Calculated properties

PBEsol+DMFT run on Hf3Mo2C3N2 in I4/mmm finished: electronic heat capacity coefficient γ = 10.42 mJ/(mol K²)
PBEsol+DMFT run on MnIr3 in Pm-3m finished: electronic heat capacity coefficient γ = 24.480 mJ/(mol K²)
PBEsol+DMFT run on Zr3Pd2PtIn3 in P-62m finished: electronic heat capacity coefficient γ = 8.568 mJ/(mol K²)
PBEsol+DMFT run on MoPt2Ag in P4/mmm finished: electronic heat capacity coefficient γ = 6.300 mJ/(mol K²)
PBEsol+DMFT run on Ti2Co3Ir3 in R-3m, superlattice with 1/1 periodicity finished: electronic heat capacity coefficient γ = 25.536 mJ/(mol K²)
PBEsol+DMFT run on Ca4Mn4P4CN3 in I4mm finished: electronic heat capacity coefficient γ = 78.70 mJ/(mol K²)
PBEsol+DMFT run on Sc6TaNbO2 in Fm-3m finished: electronic heat capacity coefficient γ = 38.20 mJ/(mol K²)
PBEsol+DMFT run on Zr3Pt2RuZn3 in P-62m finished: electronic heat capacity coefficient γ = 16.380 mJ/(mol K²)
PBEsol+DMFT run on BaVS3(010) surface in Cmc21, 22.8 Å thick film finished: electronic heat capacity coefficient γ = 25.150 mJ/(mol K²)
PBEsol+DMFT run on Y4Co2Sn5 in C2/m finished: electronic heat capacity coefficient γ = 21.88 mJ/(mol K²)
PBEsol+DMFT run on Ru2Co3Ni in P3m1 finished: electronic heat capacity coefficient γ = 70.38 mJ/(mol K²)
PBEsol+DMFT run on Rh3Ga2S2 in R-3m finished: electronic heat capacity coefficient γ = 8.330 mJ/(mol K²)
PBEsol+DMFT run on RuIr7 in Fm-3m finished: electronic heat capacity coefficient γ = 16.736 mJ/(mol K²)
PBEsol+DMFT run on TaMnTe2 in P21/c (remark: doubtful: the k-mesh, or the interpolation on it, may be too coarse) finished: electronic heat capacity coefficient γ = 11.640 mJ/(mol K²)
PBEsol+DMFT run on LaNiO3 in Imma, sheared by +2.25% between the [010] and [001] axes finished: electronic heat capacity coefficient γ = 8.845 mJ/(mol K²) [measured: LaNiO3 (R-3c): Sommerfeld coefficient = 11.7 mJ/(mol K²) (on a single crystal)]
PBEsol+DMFT run on MnCo in P4/mmm (remark: not the ground state) finished: electronic heat capacity coefficient γ = 18.120 mJ/(mol K²)
PBEsol+DMFT run on TaRh2(001) surface in Cmcm, 5.8 Å thick film finished: electronic heat capacity coefficient γ = 7.251 mJ/(mol K²)
PBEsol+DMFT run on Ti2MnFeIr2Al2 in P-4m2, on the lattice of Hf2MnFeIr2Al2 finished: electronic heat capacity coefficient γ = 41.816 mJ/(mol K²)
PBEsol+DMFT run on V8CrW3 in C2/m finished: electronic heat capacity coefficient γ = 38.54 mJ/(mol K²)
PBEsol+DMFT run on TiNiCo2 in P4/mmm finished: electronic heat capacity coefficient γ = 25.216 mJ/(mol K²)
PBEsol+DMFT run on MnNi3TeSe3 in R3m finished: electronic heat capacity coefficient γ = 11.488 mJ/(mol K²)
PBEsol+DMFT run on Ni6AlSe2 in I4mm, on the lattice of Ni6AlTe2 finished: electronic heat capacity coefficient γ = 26.127 mJ/(mol K²)
PBEsol+DMFT run on YNbSn in P4/nmm finished: electronic heat capacity coefficient γ = 10.332 mJ/(mol K²)
PBEsol+DMFT run on Ti3InN in Pm-3m finished: electronic heat capacity coefficient γ = 14.670 mJ/(mol K²)